compound, space group, functional, vibrational entropy S_vib at T = 50 K [J/(mol K)], vibrational entropy S_vib at T = 100 K [J/(mol K)], vibrational entropy S_vib at T = 200 K [J/(mol K)], vibrational entropy S_vib at T = 298 K [J/(mol K)], vibrational entropy S_vib at T = 600 K [J/(mol K)], vibrational entropy S_vib at T = 1000 K [J/(mol K)], expt.
AlCs₃O₃, P2₁/c, DFT-r2SCAN, 51.8, 109.9, 189.0, 245.0, 355.6, 441.7, -
BaGdFe2O5, Pmma, r2SCAN+U, 18.0, 62.1, 148.5, 217.8, 360.0, 470.7, -
TiMn₂O₆, P3̄1m, r2SCAN+U, 1.8, 16.2, 67.5, 122.4, 252.0, 360.0, -
rosiaite-type calcium metaantimonate (CaSb2O6), -, DFT-r2SCAN, 9.0, 36.9, 100.8, 158.4, 289.8, 398.7, -
PuNa₅O₆, C2/m, DFT-r2SCAN, 18, 66, 176, 268, 456, 605, -
ScV2O6, Cm, r2SCAN+U, 9.9, 39.6, 106.2, 164.7, 295.2, 402.3, -
Cu₃BiSe₄, Pmn2₁, DFT-r2SCAN, 60.8, 141.6, 258.4, 333.6, 470.4, 571.2, -
Al3O3N, R-3m, DFT-r2SCAN, 0.7, 6.3, 36.4, 73.5, 167.3, 249.9, -
ZrSeS, P2₁/m, r2SCAN+rVV10, 9.9, 31.5, 69.3, 96.0, 146.1, 183.9, -
SrNiC2, Amm2, DFT-r2SCAN, 5.2, 22.0, 57.2, 85.2, 144.0, 191.6, -
garnet-type Na₁.₅Li₁.₅FeF₆, -, r2SCAN+U, 15, 60, 154, 231, 388, 511, -
Fe₃Sr₂O₃Se₂, Pbam, DFT-r2SCAN, 27, 97, 217, 303, 467, 592, -
MnCoIrSi, F-43m, DFT-r2SCAN, 6.4, 27.6, 72.8, 106.8, 172.8, 222.8, -
TlAgTe, Pnma, r2SCAN+rVV10, 51.0, 94.2, 143.4, 172.8, 224.7, 263.1, "standard entropy = 178.7 J/(mol K) (298 K, EMF)"
MgLa₂S₄, Pnma, r2SCAN+rVV10, 28.0, 77.7, 165.2, 227.5, 343.7, 431.9, -
Ir₂LaO₆, P3̄1m, DFT-r2SCAN, 19.8, 56.7, 129.6, 192.6, 328.5, 438.3, -
gamma-TiAl, P4/mmm, DFT-r2SCAN, 1.4, 9.4, 30.2, 46.8, 79.4, 104.4, TiAl (δ): standard entropy = 52.3 J/(mol K) (298 K)
Ba2CrN3, P-1, DFT-r2SCAN, 18.6, 53.4, 111.0, 154.8, 246.0, 319.2, -
AgPdO₅P, P1̄, DFT-r2SCAN, 16.8, 49.6, 112.0, 163.2, 276.8, 372.0, -
cuspidine (Ca₄Si₂O₇F₂), -, DFT-r2SCAN, 14, 64, 184, 285, 502, 682, -
Ru₂YBa₃O₉, P6₃/mmc, DFT-r2SCAN, 36, 114, 258, 372, 604, 789, -
UCs₂O₂Se₂, C2/m, r2SCAN+rVV10, 53.9, 123.2, 217.0, 277.9, 392.7, 480.2, -
SbSe2, C2/m, r2SCAN+rVV10, 23.1, 55.5, 99.9, 128.4, 179.7, 217.5, -
MgBi₄O₉, P2/c, DFT-r2SCAN, 39, 111, 241, 346, 563, 735, -
CuAg₂PO₄, P1, DFT-r2SCAN, 34.4, 84.8, 161.6, 217.6, 335.2, 430.4, -
KNaMg2Si4O10F2, C2/m, DFT-r2SCAN, 18, 70, 198, 316, 590, 824, -
Sr2AuBi, Fm-3m, r2SCAN+rVV10, 55.6, 110.8, 175.6, 214.8, 284.0, 334.8, -
manganese(II) thiocyanate (Mn(SCN)₂), C2/m, r2SCAN+rVV10, 17.5, 54.6, 119.7, 168.0, 266.7, 346.5, -
NaHSO4, P21/c, DFT-r2SCAN, 12.6, 39.9, 87.5, 125.3, 212.1, 288.4, NaHSO4 (P-1): standard entropy = 113 J/(mol K) (298 K)
yttrium bromide (YBr₃), R3̄, r2SCAN+rVV10, 37.6, 82.4, 142.4, 180.0, 248.8, 299.6, -
ordered BaTe₀.₅Se₀.₃₇₅S₀.₁₂₅, R3̄m, r2SCAN+rVV10, 17.2, 42.6, 74.2, 93.6, 128.2, 153.6, -
lead titanate (PbTiO₃), P2/c, DFT-r2SCAN, 19.5, 47.5, 96.0, 132.5, 208.5, 269.5, "PbTiO3 (macedonite, P4mm): standard entropy = 111.9 J/(mol K) (298.15 K)"